Simulation summary

GGA-PBEsol gives Ba$_{2}$Cu$_{3}$AgO$_{4}$ in C2/m a mean electronic relative permittivity of 6.253 and a long-wavelength refractive index (mean over directions) of 2.501.

GGA-PBEsol gives chalcopyrite magnesium silicon diphosphide in I$\bar{4}$2d (uniaxial strain ∥ [110]: +1%) (remark: doubtful) a mean electronic relative permittivity of 8.919 and a long-wavelength refractive index (mean over directions) of 2.986. Experimentally, unstrained MgSiP2 (I-42d) has an electronic permittivity of 7.423 (single crystal, in the basal plane, ellipsometry).

GGA-PBEsol gives BePbCd$_{2}$S$_{4}$ in I$\bar{4}$2m a mean electronic relative permittivity of 7.238 and a long-wavelength refractive index (mean over directions) of 2.690.

LDA predicts that Mg$_{4}$TaNbN$_{6}$ in Cm has a mean electronic relative permittivity of 5.456 and a long-wavelength refractive index (mean over directions) of 2.336.

GGA-PBEsol gives HfTiSn$_{2}$C$_{4}$ in P3m1 ((11$\bar{2}$0) in-plane biaxial strain of -1%) (remark: doubtful) a mean electronic relative permittivity of 12.22 and a long-wavelength refractive index (mean over directions) of 3.495.

HLE16 predicts that CaSiTeO$_{6}$ in P$\bar{6}$c2 (uniaxial strain ∥ [0001]: +3%) has a mean electronic relative permittivity of 3.006, a long-wavelength refractive index (mean over directions) of 1.734 and a birefringence (extraordinary less ordinary index) of -0.178.

GGA-PBEsol predicts that RbSi (rubidium monosilicide) in P$\bar{6}$2m (remark: doubtful) has a mean electronic relative permittivity of 4.617 and a long-wavelength refractive index (mean over directions) of 2.149.

GGA-PBEsol predicts that BaCdO$_{2}$ in P3$_{1}$21 has a mean electronic relative permittivity of 4.552 and a long-wavelength refractive index (mean over directions) of 2.134.

GGA-PBEsol gives Zn$_{3}$Cd$_{2}$In$_{2}$S$_{8}$ in F222 (remark: doubtful) a mean electronic relative permittivity of 6.382 and a long-wavelength refractive index (mean over directions) of 2.526.

LDA gives Ca$_{3}$PbS$_{4}$ in P4/mmm (at p = 4 GPa) (remark: doubtful) a mean electronic relative permittivity of 8.460 and a long-wavelength refractive index (mean over directions) of 2.909.

GGA-PBEsol predicts that Al$_{4}$SnO$_{8}$ in C2/m has a mean electronic relative permittivity of 3.308 and a long-wavelength refractive index (mean over directions) of 1.819.

GGA-PBEsol gives Mg$_{2}$CdZnS$_{4}$ in Amm2 a mean electronic relative permittivity of 5.079 and a long-wavelength refractive index (mean over directions) of 2.254.

GGA-PBEsol predicts that Cu$_{2}$CdSiS$_{2}$Se$_{2}$ in C2 (remark: doubtful) has a mean electronic relative permittivity of 9.146 and a long-wavelength refractive index (mean over directions) of 3.024.

r²SCAN gives HgMg3Te2Se2 in Amm2 (remark: doubtful) a mean electronic relative permittivity of 5.975 and a long-wavelength refractive index (mean over directions) of 2.444.

r²SCAN predicts that AgAlGeSe$_{2}$S$_{2}$ in C2 has a mean electronic relative permittivity of 6.270 and a long-wavelength refractive index (mean over directions) of 2.504.

GGA-PBEsol predicts that Cs4BeBi2 in R-3m (remark: doubtful) has a mean electronic relative permittivity of 5.617 and a long-wavelength refractive index (mean over directions) of 2.370.